monoclinic Ga4SnSe7 (space group Pc, no. 7) / r2SCAN+rVV10 / cell volume per atom: 26.4 Å3/atom [expt.: volume 26.25 Å³/atom (293 K, diffraction)]
trigonal Li2SnI6 (space group P-31m, no. 162) / r2SCAN+rVV10 / electron effective mass in the ab plane: 0.51 mₑ / electron mass parallel to the c-axis: 0.57 mₑ
trigonal Zr6TlAl6C9Sb2 (space group P-3m1, no. 164) / r2SCAN+rVV10 / density ρ: 6.03 g/cm3 / energy above the lowest-energy combination of other phases: 27 meV per atom / atomization energy per atom: 6.28 eV/atom / DOS(E_F): 0.21 per eV per atom
LiScO2 (space group I41/amd), Li vacancy / r2SCAN with HSE06 band edges / number of unpaired electrons (q = +2): 1 / number of unpaired electrons (q = +1): 0.00 / number of unpaired electrons (q = 0): 1 / number of unpaired electrons (q = -1): 0.00
tetragonal Ti5Mo4Zn (space group P4/mmm, no. 123) / r²SCAN / imaginary part of the interband dielectric function at 3 eV: 19 / imaginary part of the interband dielectric function at 5 eV: 12
tetragonal CeYS2F2 (space group P4mm, no. 99) / r²SCAN / magnetic moment at the Ce site: 0.95 Bohr magnetons
monoclinic AuBrCl (space group P2_1/m, no. 11) / rVV10 / lowest q = 0 optical phonon frequency ν_opt (minus sign if imaginary): 18.26 1/cm
La5IrSe4 (space group I4/mmm) / r2SCAN+rVV10 / Se 4p orbital occupancy per atom: 4.5 / Se 4p-band center vs. E_F (occupied states): -4.29 eV
quaternary Heusler MnFeCoGa (space group F-43m, no. 216) / r²SCAN / lightness (L*): 80 / CIELAB a*: -4 / CIE 1976 b* coordinate: 6 / C* (CIELAB color): 7
C6H4N2O2S (space group P21/c) / r2SCAN + SOC / hole-band spin splitting: 0.00 meV / spin-splitting parameter α of the valence band: 0.00 eV Å / conduction-band spin splitting Δ_c: 0.00 meV / coefficient α of the linear-in-k spin splitting in the conduction band: 0.00 eV Å
hexagonal NiCo5Ge3 (space group P6_3/mcm, no. 193) / r²SCAN (remark: doubtful: it includes the strain energy of another functional's geometry) / ΔH_f: -0.02 eV/atom
tetragonal ZrRu2Zn (space group P4/mmm, no. 123) / r²SCAN / Zr 4d orbital occupancy per atom: 3.0 / Zr 4d-band center vs. E_F (occupied states): -2.78 eV / Ru 4d orbital occupancy per atom: 7.5 / Ru 4d-band center vs. E_F (occupied states): -2.09 eV / Zn 3d orbital occupancy per atom: 9.9 / Zn 3d-band center vs. E_F (occupied states): -6.82 eV
tetragonal Pd2Pt6Al (space group P4_2/mnm, no. 136) / r²SCAN / Pd 4d orbital occupancy per atom: 9.2 / Pd 4d-band center vs. E_F (occupied states): -3.06 eV / Pt 5d orbital occupancy per atom: 9.0 / Pt 5d-band center vs. E_F (occupied states): -3.33 eV / Al 3p orbital occupancy per atom: 2.1 / Al 3p-band center vs. E_F (occupied states): -4.67 eV
monoclinic Sr3RhO6 (space group C2/m, no. 12) / r²SCAN / 11 component of the elastic stiffness tensor in Voigt notation: 188 GPa / 12 component of the elastic stiffness tensor in Voigt notation: 50.8 GPa / 13 component of the elastic stiffness tensor in Voigt notation: 85.4 GPa / 22 component of the elastic stiffness tensor in Voigt notation: 164 GPa / 23 component of the elastic stiffness tensor in Voigt notation: 95.8 GPa / 33 component of the elastic stiffness tensor in Voigt notation: 170 GPa
zircon-type DyVO4 / revPBE / C33: 283 GPa / C44: 43.4 GPa / C66: 18.9 GPa [expt.: C66 15 GPa]
tetragonal Ag9Zn2Ga (space group P4/mmm, no. 123) / r²SCAN / mean Bader charge on silver atoms: -0.10 e / mean Bader charge on zinc atoms: 0.33 e / mean Bader charge on gallium atoms: 0.26 e